With HSE06, we obtain for CaGe2S3 (P-3m1) a second-order elastic constant C33 of 114.0 GPa, a second-order elastic constant C44 of 58.98 GPa, a Hill-averaged Poisson ratio of 0.221, a longitudinal sound speed in the polycrystalline material of 5.864 km s⁻¹, a transverse acoustic velocity vT in polycrystalline form of 3.510 km s⁻¹ and a ΘD (elastic) of 418.3 K.
Calculations on CuAu-ordered copper aluminum diselenide (P-4m2) (T/K = 300) with r2SCAN+rVV10 yield a median vg of heat-carrying phonons along the κ_max direction of 1.8 km s⁻¹ and a median lifetime of the phonons responsible for heat conduction along the easiest heat-flow direction of 4.7 ps.
With r2SCAN+rVV10 with HSE06 band edges, we obtain for tetragonal SnO(001)/cubic PtP2(100) a ΔEv (SnO relative to PtP2) of 0.511 eV and a ΔEc (SnO relative to PtP2) of -1.00 eV.
With r²SCAN, we obtain for V2Rh3Pt3 (Pm) a ρλ along the worst axis of 12.7 ×10⁻¹⁶ Ω m² and a transport spin polarization of 26 %.
With r2SCAN+rVV10, we obtain for amorphous ZnO-In2O3-SiO2 (19.8 mol% In2O3 and 18 mol% SiO2, balance ZnO) (remark: a learned potential made the glass) a specific mass of 5.57 g/cm³.
With r²SCAN, we obtain for USnO (P4/nmm) an E_coh of 5.82 eV atom⁻¹, a volumetric mass density of 9.84 g/cm³ and a ΔHf (incl. SOC) of -1.959 eV atom⁻¹.
Calculations on CrMnAlC (Pmma) (double counting: fixed, bands: r2scan, kelvin: 600) with r2SCAN+DMFT at 600 K with a fixed double counting yield a percentage of magnetic-ion-derived states at the poorer edge of the DMFT gap Eg, reported as 0 if Eg is zero or set by a wide band of 0.00 %.
With HSE06, we obtain for a P substitutional on O in amorphous Al0.25Hf0.125O0.625 (remark: this method missed its lab check; a learned potential made the glass) a spread (1σ) across sites of the vertical defect level above Ev for charge 0 to +1 of 0.42 eV, a spread (1σ) across sites of the vertical defect level above Ev for charge 0 to -1 of 0.30 eV and a spread (1σ) across sites of the vertical defect level above Ev for charge -1 to 0 of 0.24 eV.
With r2SCAN+rVV10 shifted to the HSE06 gap, we obtain for C6H8ClNO (P21/c) a RI (long-wavelength limit) of 1.73, a high-frequency dielectric constant ε∞ of 3.01, an optical constant n at 589 nm of 1.77, a long-wavelength Δn of 0.221, an optical birefringence at 589 nm of 0.248 and an Abbe's number of 27.
With r2SCAN+rVV10, we obtain for Hg3Te2Se (Imm2) an electron occupation of the 4p subshell per selenium atom of 4.9 and an occupied Se 4p band centre relative to EF of -2.86 eV.
With r2SCAN+rVV10 with HSE06 band edges, we obtain for high-temperature BaSiO3(001)/orthorhombic InGaN2(110) [wurtzite (10-10)] a ΔEv (BaSiO3 relative to InGaN2) of -2.17 eV and a ΔEc (BaSiO3 relative to InGaN2) of 2.69 eV.
With r²SCAN, we obtain for ScZrB24 (R-3m) an absolute value of eQV_zz/h at the zirconium nucleus of 0.754 MHz and a frequency of the uppermost Zr NQR line of 0.226 MHz.
Calculations on cubic InAs(110)/SnSe(100) (Pnma) with r2SCAN+rVV10 yield a work of interfacial separation of 0.344 J m⁻², a shortest distance across the interface of 2.71 Å and an interfacial dipole energy of 0.673 eV.
Calculations on La2Ni3InGe4 (P-4m2) with r²SCAN yield an electron occupation of the 5s subshell per indium atom of 0.9, an occupied In 5s band centre relative to EF of -6.94 eV, an electron occupation of the 5p subshell per indium atom of 2.0, an occupied In 5p band centre relative to EF of -4.27 eV, an electron occupation of the 4s subshell per germanium atom of 1.4 and an occupied Ge 4s band centre relative to EF of -8.85 eV.
With r²SCAN, we obtain for Y2Cu2Zn15 (R-3m) an average net Bader charge per Y atom of 1.64 e, an average net Bader charge per Cu atom of -0.25 e and an average net Bader charge per Zn atom of -0.19 e.
Calculations on conduction electrons in α-tin (Fd-3m) with r2SCAN + SOC (remark: The undoped crystal's own electrons and holes change the coefficient by 10 μV/K or more up to 10¹⁹ per cm³ at 300 K, up to 10²⁰ at 600 K and up to 10²⁰ at 900 K, and the second set's often at heavier doping and lower temperature too. Those values hang on the overlap, and on giving electrons and holes the same relaxation time. r2SCAN can close a real gap. HSE06 gives these bands no gap) yield a thermoelectric power (TEP) at 300 K with doping of 1e+18 per cubic centimetre of -68 μV/K, a thermoelectric power (TEP) at 300 K with doping of 1e+19 per cubic centimetre of -72 μV/K, a thermoelectric power (TEP) at 300 K with doping of 1e+20 per cubic centimetre of -63 μV/K and a thermoelectric power (TEP) at 300 K with doping of 1e+21 per cubic centimetre of -21 μV/K.
Calculations on Ba4Sn3MoO12 (I4/mmm) with r2SCAN+U yield a ⟨V_Bader⟩(Ba) of 21.5 Å³, a ⟨V_Bader⟩(Sn) of 9.5 Å³, a ⟨V_Bader⟩(Mo) of 10.4 Å³ and a ⟨V_Bader⟩(O) of 12.9 Å³.
With r2SCAN+U, we obtain for Sr3Mn2O6 (I4/mmm) an upper limit of the phonon spectrum of 749 cm-1, a highest zone-center longitudinal optical phonon frequency of 693 cm-1, a DOS-weighted average phonon frequency ωav of 298 cm-1, a Debye characteristic temperature from the first moment of the phonon spectrum of 571 K, a maximum phonon gap of 0 cm-1 and an energy of zero-point lattice vibrations of 55.3 meV per atom.
With r²SCAN, we obtain for BaSc2F8 (C2/m) a B0 of 110 GPa.
With r2SCAN+rVV10, we obtain for Sb2S3 (antimony trisulfide) (C2/m) (T/K = 300) a κL of 1.5 W/m-K, an isotopically pure lattice thermal conductivity of 1.5 W/m-K, a lattice thermal conductivity of a polycrystal with 100 nm grains of 1.2 W/m-K, a lattice heat diffusivity of 1.1 mm²/s, a constant-volume heat capacity of 1.34 MJ/(m³ K) and a heat-capacity-weighted anharmonic phonon linewidth as a percentage of frequency of 6.5. Experiment gives Sb2S3 (Pnma) a thermal conductivity of 1.3 W/(m K) (300 K).
With r2SCAN+U, we obtain for LiCaVF6 (P312) an effective density of states for holes at T = 300 K of 2.5e+21 cm⁻³ and an energy separation to the next valence band of the same spin of 0.00 eV.
Calculations on TmAlB4 (Pbam) with r²SCAN yield a B0 of 188 GPa.
Calculations on VS (vanadium monosulfide) (I41md) (fixed NbS cell) with M11-L yield a DOS near EF (about ±0.2 eV) of 1.454 states/eV per atom and an avg. Fermi velocity vF of 1.387 10⁵ m/s.
With r2SCAN+rVV10, we obtain for P63/mmc Li3As(0001) on P63mc CdS(11-20) a work of interfacial separation of 0.714 J m⁻², a shortest distance across the interface of 2.33 Å and an interfacial dipole energy of -1.49 eV.